r2SCAN predicts that Ba4LiZn (P4/mmm) has a volume per atom of 47.1 A^3/atom.

the RPA on formation and cohesion (on r²SCAN's orbitals) gives Sc3Pb (I4/mmm) an atomisation energy per atom within the random phase approximation (RPA) of 4.02 eV per atom and a formation energy in the random phase approximation of -0.314 eV per atom.

PBEsol gives Al3GaN3P (Cm) a volume per atom of 12.7 A^3/atom.

r²SCAN+rVV10 gives C20H14SSe (P-1) an electron effective mass m_e* at 2° from a of 9.6 mₑ and an electron effective mass along a direction 16° from the reciprocal axis c* of 35 mₑ.

r²SCAN+rVV10 gives Be(0001) on Sc-ended ScB2(0001) (aluminium diboride structure) an ideal work of separation (W_sep) of 3.44 J m⁻², a min(W_sep, 2γ_metal) of 3.44 J m⁻², an equilibrium contact angle of 44 ° and an interface spacing of 2.39 Å.

r2SCAN gives SrAg2ScF8 (P-1) a CBM effective mass of 3.00 mₑ.

vdW-DF3-opt2 gives Pb3Bi2Se6 (R-3m) a formation energy per atom of -0.47 eV per atom.

r2SCAN gives CsKCaF4 (I4mm) a volume per atom of 19.9 A^3/atom.

Experimentally, VOCl (Pmmn) has a volume of 16.44 Å³/atom (diffraction). r2SCAN predicts that VOCl (Pmmn) has a volume per atom of 17.0 A^3/atom.

r2SCAN gives Fe2Co3 (110) (I4/mmm) a surface formation energy of 2.68 J m⁻².

HSE06 gives Cu3VS3Te (R3m) a theoretical E_g (direct) of 2.126 eV.

In the lab, CdS (hexagonal, P63mc) at ambient pressure shows a band gap of 2.53 eV. LDA predicts that CdS (R3m) (at 4.5 GPa) has a theoretical band gap of 1.02 eV.

r2SCAN predicts that ZrNbZn6 (P4/mmm) has a volume per atom of 15.6 A^3/atom.

PBEsol gives SrGeSeO6 (P312) a lowest zone-center optical phonon frequency (negative if imaginary) of 125.9 cm⁻¹, an orientationally averaged electronic relative permittivity ε_r,∞ of 3.594, a polarization-averaged long-wavelength refractive index of 1.896 and a signed birefringence (n_ε − n_ω) of -0.184.

HSE06 gives Li2Ga3SbO8 (R-3m) a theoretical minimum direct band gap of 4.78 eV, a theoretical energy gap including spin-orbit interaction of 4.72 eV and a theoretical lowest direct bandgap including spin-orbit interaction of 4.78 eV.

r²SCAN+rVV10 predicts that C18H14ClNO2 (P21) has an E above hull of 287 meV/atom, an atomization energy per atom of 5.15 eV per atom and a theoretical density of 1.43 g/cm^3.